Computed values

- Nb$_3$V$_2$Ge in P2$_1$/m: DFT-r2SCAN volume 16.1 Å³ per atom
- C$_{30}$H$_{28}$F$_4$N$_{12}$O$_6$ in P$\bar{1}$: r²SCAN+rVV10 electron effective mass in a direction tilted 2 degrees from the a axis 36 m_e
- BaGa$_2$GeSe$_6$ in P1: r²SCAN+rVV10 vibrational contribution to the free energy at 50 K 26 meV per atom, vibrational contribution to the free energy at 100 K 20 meV per atom, vibrational contribution to the free energy at 200 K -4 meV per atom, vibrational contribution to the free energy at 298 K -39 meV per atom, vibrational contribution to the free energy at 600 K -191 meV per atom, vibrational contribution to the free energy at 1000 K -452 meV per atom
- ZnSe(001)/CaPb$_3$ interface: r²SCAN with HSE06 band edges (remark: this method failed its lab check) n-type barrier height 1.09 eV, p-type barrier height 1.20 eV
- MnRu$_3$ in P6$_3$/mmc: DFT-r2SCAN heat of formation -0.03 eV atom⁻¹
- Ti$_2$Ru$_3$Sb$_2$ in R3m: DFT-r2SCAN Δa/a (%) per 1% ΔV/V 0.32, percent expansion of the c axis for 1% volume expansion 0.36
- Y$_4$MgAl$_3$ in P4/mmm: DFT-r2SCAN (remark: metallic, and in good metals electrons carry most of the heat) B/G 1.52, v$_l$ 5.38 km s⁻¹, transverse elastic wave velocity v$_t$ 3.18 km s⁻¹, average elastic wave velocity v$_m$ 3.52 km s⁻¹, Debye temperature 363 K, κ$_{min}$ 0.78 W/m·K
- Ta$_6$W$_5$Ga in Immm: DFT-r2SCAN G 95.0 GPa, Young's modulus E 252 GPa, negative ratio of transverse to axial strain 0.33, crystallographic density D$_x$ 17.1 g/cm3, inverse volume compressibility 243 GPa, universal anisotropy 0.01
- Bi2Sb2S3Te3 in P2/m, sheet, 2 layers: rVV10 energy of cleavage 0.38 J/m²
- monoclinic HfO2 in P21/c, interstitial Cr: DFT-HSE06 zero-phonon energy for electron capture at a centre of charge +3 3.75 eV, reorganization energy for electron capture by the q = +3 defect 1.50 eV, mean phonon energy E$_{ph}$ for capture of an electron by the +3 charge state 57 meV, Huang–Rhys factor (lower bound) for electron capture in the +3 charge state 26.3, classical energy barrier to non-radiative electron capture by the defect in charge state +3 0.84 eV, PL peak position for radiative electron capture by the +3 charge state 2.25 eV
- La$_3$VO$_6$ in Cmc2$_1$, temperature: 300: Boltzmann equation in the hybrid HSE06 (remark: without scattering by spins) average lattice thermal conductivity at 300 K from the Boltzmann transport equation (HSE06) 2.31 W/m·K, lowest principal lattice thermal conductivity (LTC) at 300 K from an HSE06 phonon BTE calculation 1.74 W/m·K, lattice thermal conductivity anisotropy ratio κ$_{max}$/κ$_{min}$ at 300 K (BTE, HSE06) 1.72
- Rh$_4$Sn$_3$As in Pm: DFT-r2SCAN heat of formation -0.50 eV atom⁻¹
- tetragonal PbO, interstitial Pb ($\mathrm{Pb_{i}}$): r²SCAN+rVV10 with HSE06 band edges (remark: further charges may be stable) number of unpaired electrons in the +2 charge state 0.00, number of unpaired electrons in the 0 charge state 2, number of unpaired electrons in the -1 charge state 1, number of unpaired electrons in the -2 charge state 0.00
- Mn$_2$AlB$_2$ MAB phase, +1.2% biaxial strain in the (001) plane: TASK N(E) within ~0.2 eV of E$_F$ 0.495 states/eV per atom, degree of spin polarisation around E$_F$ -52.34 %, largest local spin magnetic moment μ$_{spin}$ 2.650 μB; vs observed: unstrained Mn2AlB2 (Cmmm): ordered moment = 0.71 μB (for Mn, 1.6 K, neutron powder diffraction)
- Sc$_6$AgAl$_5$ in Cmmm: DFT-r2SCAN C$_{44}$ 85.2 GPa, C$_{55}$ 88.1 GPa, C$_{66}$ 10.3 GPa
- CsBSe$_2$ in C2/c: r²SCAN+rVV10 principal EFG component V$_{zz}$ at the Cs site 5.53 ×10²¹ V/m², Cs-site field-gradient asymmetry parameter 0.28, unsigned quadrupole coupling constant (QCC) of Cs 0.459 MHz, maximum cesium nuclear quadrupole resonance (NQR) frequency 0.098 MHz, principal EFG component V$_{zz}$ at the B site 0.156 ×10²¹ V/m², B-site field-gradient asymmetry parameter 0.60